Simulation summary

tetragonal OsLaGe₃ [No. 107] | PET-OMat-S (machine-learned potential) | volume per atom 20.6 Å³ per atom
pyrochlore lutetium stannate, Oᵢ, at the chemical potential limit most favorable to the defect | r²SCAN with HSE06 band edges (remark: further charges may be stable) | formation energy with the Fermi level at midgap 1.97 eV
tetragonal Ga₂CuTe₄ [No. 121], Fmm2 symmetry before geometry optimization | PBEsol | E_form -0.20 eV/atom
hexagonal In₃Mg₆Sr₂ [No. 189] | r2SCAN | ωp 3.55 eV | square root of the mean-square Fermi velocity 5.10 ×10⁵ m/s | interconnect figure of merit ρλ 21.1 ×10⁻¹⁶ Ω m² | minimum plasma frequency 2.73 eV | plasma frequency along the direction where it is highest 4.79 eV | ρλ product along the best axis 12.0 ×10⁻¹⁶ Ω m²
non-crystalline HfO₂, Br_O, arithmetic mean over sites | HSE06 (remark: this method missed its lab check; a learned potential made the glass; only 1 of 6 sites gave a value) | vertical trap level above the valence band edge for q = 0 → +1 3.69 eV | vertical charge transition level below the CBM, charge 0 to +1 1.92 eV | vertical trap level above the valence band edge for q = 0 → -1 5.75 eV | vertical charge transition level below the CBM, charge 0 to -1 -0.14 eV
Si2Te2I [P-1] | r2SCAN | r²SCAN energy gap without spin-orbit interaction 1.52 eV
CaBi4S7 [Cm], electrons | r²SCAN with spin–orbit coupling (remark: The undoped crystal's own electrons and holes change the coefficient by 10 μV/K or more up to 10¹⁸ per cm³ at 900 K, and the second set's often at heavier doping and lower temperature too. Those values hang on the gap, and on giving electrons and holes the same relaxation time. r2SCAN usually makes a gap too narrow. HSE06 gives these bands a gap of 1.00 eV) | maximum power factor divided by relaxation time at room temperature 3.6 ×10¹⁰ W/(m K² s) | maximum power factor divided by relaxation time at 600 K 7.8 ×10¹⁰ W/(m K² s) | maximum power factor divided by relaxation time at 900 K 11 ×10¹⁰ W/(m K² s)
orthorhombic tin tungstate | r2SCAN (remark: has imaginary modes) | optical permittivity ε_opt 6.40 | n 2.53 | double refraction 0.248 | reflectivity below the band gap 0.188 | electronic polarisability 12.7 Å³ per formula unit | frequency of the highest polar LO mode 854 cm-1
full-Heusler TiFe₂Si, 57Fe Mössbauer spectroscopy | r2SCAN | isomer shift (IS) at the Fe site relative to α-Fe 0.11 mm/s | quadrupolar splitting for Fe 0.00 mm/s
ZrMnZn11 [C2/m] | r2SCAN | g(EF) 0.25 per eV per atom
montebrasite (LiAlPO₅H), hole transport | HSE06 with spin–orbit coupling | Seebeck coefficient S at room temperature and doping concentration 1e+18 cm⁻³ 735 uV/K | Seebeck coefficient S at room temperature and doping concentration 1e+19 cm⁻³ 537 uV/K | Seebeck coefficient S at room temperature and doping concentration 1e+20 cm⁻³ 339 uV/K | Seebeck coefficient S at room temperature and doping concentration 1e+21 cm⁻³ 146 uV/K
orthorhombic Pd₂GdSiGe [No. 63] | BEEF-vdW (remark: doubtful: it includes the strain energy of another functional's geometry) | alloy formation enthalpy from the I4/mmm parent compounds GdPd₂Si₂ and GdPd₂Ge₂ -0.677 meV/atom
monoclinic Ni₃AgBa₂F₁₂ [No. 12] | HSE06 | calculated bandgap 1.87 eV
rhombohedral TcSrF₆ [No. 148] | r2SCAN | Tc magnetic moment 1.73 μB | F magnetic moment 0.07 μB
wurtz-kesterite copper zinc silicon sulfide, Zn 2p3/2 core electrons | HSE06 | binding energy with respect to the top of the valence band 1018.68 eV
monoclinic manganese tungstate [No. 13] | PBE+U | Mn spin magnetic moment ms 4.22 μB [expt.: ordered moment = 4.6 μB (for Mn, at a low temperature, by neutron powder diffraction, on a polycrystal)]